Calculated properties

crystal & space group & case & measured & method & remark & result \\
\hline
Pd₆CuAuIn₂ & C2 & 1 + 1 superlattice & - & r2SCAN+SOC & - & density of electronic states g(E) within roughly 0.4 eV on either side of the Fermi level 0.384 states/eV per atom \\
Ba₄GaI₂Br & P2/m & - & - & r2SCAN+rVV10 & - & average interband contribution to Im(ε) in the 800–2500 nm range 12 \\
LaMg₂GaSi & I4mm & - & - & DFT (r2SCAN) & metallic, and in good metals electrons carry most of the heat & ratio of bulk modulus to shear modulus 1.46; speed of longitudinal sound waves 5.36 km s⁻¹; transverse sound velocity 3.21 km s⁻¹; average sound velocity 3.55 km s⁻¹; Θ_D 376 K; minimum lattice contribution to the thermal conductivity 0.83 W/mK \\
Sr₂Zn₂In₄SnPb & P4mm & 1 + 1 superlattice & - & DFT (r2SCAN) & - & calculated density 6.697 g/cm³; mean distance to the closest neighbouring atom 2.886 Å \\
TaCoSi & Cmcm & - & - & PBEsol+DMFT & - & largest lasting magnetic moment of any d shell in the paramagnetic regime 0.109 μ_B; maximum short-time (τ = 0) d-shell moment 1.386 μ_B; quasiparticle mass renormalisation 1.181 \\
RbBaScSi3O9 & P21/c & interstitial H, in the growth that favours it most & - & r2SCAN with HSE06 band edges & - & formation energy at the VBM for charge state +1 -1.98 eV; formation energy at the VBM for charge state -1 6.49 eV \\
Ba₅In₄Te₄S₇ & Imm2 & - & - & r2SCAN+rVV10 & - & electron effective mass along the a axis 0.15 m₀; conduction-band effective mass along b 0.37 m₀; electron mass parallel to the c-axis 0.44 m₀ \\
Ni₂Rh₃Ir₂ & P-1 & - & - & DFT (r2SCAN) & - & J_s 0.25 T; spin polarization at the Fermi level 10 % \\
BaCuMgF₇ & P2₁/c & - & - & hybrid DFT (HSE06) & - & theoretical smallest direct gap 3.59 eV \\
Al₂GeO₄F₂ & Pnma & at 300 K & - & DFT (r2SCAN) & - & κ_ph 22 W/mK; κ_lat without phonon-isotope scattering 22 W/mK; κ_lat (grain size 100 nm) 11 W/mK; lattice thermal diffusivity 7.8 mm²/s; C_V per unit volume 2.78 MJ/(m³ K); anharmonic phonon linewidth as a percentage of phonon frequency (weighted by heat capacity) 0.69 \\
Y₂Se & Cmcm & - & - & G0W0 from r2SCAN & - & G0W0 quasiparticle lifetime of electrons 2 eV above the Fermi level 3.4 fs; G0W0 electron inelastic mean free path at 2 eV 1.2 nm; G0W0 electron inelastic mean free path at 5 eV 0.4 nm; hot-hole lifetime at 2 eV (G0W0) 1.0 fs; inelastic scattering length of holes at 2 eV in the G0W0 approximation 0.4 nm \\
lithium hydrogen sulfate (LiHSO₄) & P2₁/c & electrons & - & HSE06 + SOC & - & thermopower S with 1e+18 carriers/cm³ at 300 K -427 μV K⁻¹; thermopower S with 1e+19 carriers/cm³ at 300 K -234 μV K⁻¹; thermopower S with 1e+20 carriers/cm³ at 300 K -80 μV K⁻¹ \\
mercury(I) fluoride (HgF) & I4/mmm & at 8 GPa & HgF (I4/mmm) at ambient pressure: volume 18.25 Å³/atom (diffraction) & PET-OMat-S+D3(BJ) (machine-learned potential) & - & V/N 16.3 Å³ per atom \\
inverse spinel copper(II) ferrite & Imma & - & CuFe2O4 (spinel): density 5.35 g/cm³ (X-ray density) & DFT (r2SCAN) & - & calculated density 5.42 g/cm³; cohesive energy E_c 4.91 eV/atom \\
In₂GaAs₃ & C2/m & at 3 GPa & - & hybrid DFT (HSE06) & - & theoretical energy band gap 0.00 eV \\
As2SeS2 & P21/c & electrons & - & r2SCAN + SOC & - & thermopower S with 1e+18 carriers/cm³ at 300 K -451 μV K⁻¹; thermopower S with 1e+19 carriers/cm³ at 300 K -257 μV K⁻¹; thermopower S with 1e+20 carriers/cm³ at 300 K -94 μV K⁻¹ \\
Eu(HF2)2 & Fddd & - & - & r2SCAN shifted to the HSE06 gap & - & static index of refraction (electronic only) 1.45; optical permittivity ε_opt 2.10; n at 589 nm 1.46; zero-frequency electronic birefringence Δn(0) 0.038; double refraction for 589 nm light 0.037; ν_d 48 \\
Rh2CuTe & I4/mmm & - & - & DFT (r2SCAN) & - & shear modulus G 53.8 GPa; Young's modulus (Y) 147 GPa; Poisson coefficient 0.36; calculated density 11 g/cm³; bulk modulus 180 GPa; elastic anisotropy (universal index) 0.50 \\
ZrNbGa2Sb2 & P4mm & - & - & PET-OMat-S (machine-learned potential) & - & lowest zone-center optical phonon frequency (negative if imaginary) 77.48 cm⁻¹ \\
Sc₄FeGa₁₂ & Im-3m & - & - & DFT (r2SCAN) & - & R(450 nm) 59 %; R(550 nm) 56 %; R(633 nm) 59 %; R(650 nm) 60 % \\
Mg₂HgSe₃ & Cc & selenium-site fluorine (FSe), site 4a at 0.37 0.09 0.12, in the growth that favours it most & - & r2SCAN+rVV10 with HSE06 band edges & - & formation energy at the VBM for charge state +1 -0.12 eV; formation energy at the VBM for charge state -1 2.95 eV \\
Co3SnB & Pm-3m & - & - & DFT (r2SCAN) & - & average QTAIM charge of Co -0.01 e; average QTAIM charge of Sn 0.53 e; average QTAIM charge of B -0.50 e \\
CoBe3 & I4/mmm & - & - & r2SCAN+rVV10 & - & calculated density 4.31 g/cm³; energy relative to the most stable decomposition products -43 meV atom⁻¹; cohesive energy E_c 4.38 eV/atom; electronic density of states at the Fermi level N(E_F) 0.10 per eV per atom \\
LiHf2Co2CuSn2 & R3m & (11-20) surface, no spin & - & DFT (r2SCAN) & - & surface energy γ 1.63 J/m² \\